Simulation summary

At the r2SCAN+U level, Co2OF3 in Imma shows a volume of 11.1 Å³/atom. According to DFT-HSE06, half-Heusler ErNiBi has a volume of 21.7 Å³/atom. According to MACE-MPA-0 (machine-learned potential), BaLa2SnO6 in R3 has a volume of 17.5 Å³/atom. According to r2SCANh, RbAuPo in P63/mmc has a volume of 36.2 Å³/atom. According to DFT-r2SCAN, CuZnSe2 in Cm has a volume of 21.4 Å³/atom. According to DFT-HSE06, USbSe in P4/nmm has a volume of 26.4 Å³/atom. In experiments on it, the volume is 25.20 Å³/atom (diffraction). At the DFT-PBEsol level, BeZnSeTe in Pmm2 (-2% biaxial strain parallel to (010)) shows a volume of 21.5 Å³/atom. According to DFT-r2SCAN, SrPdAgGa2 in I-4m2 has a volume of 20.9 Å³/atom.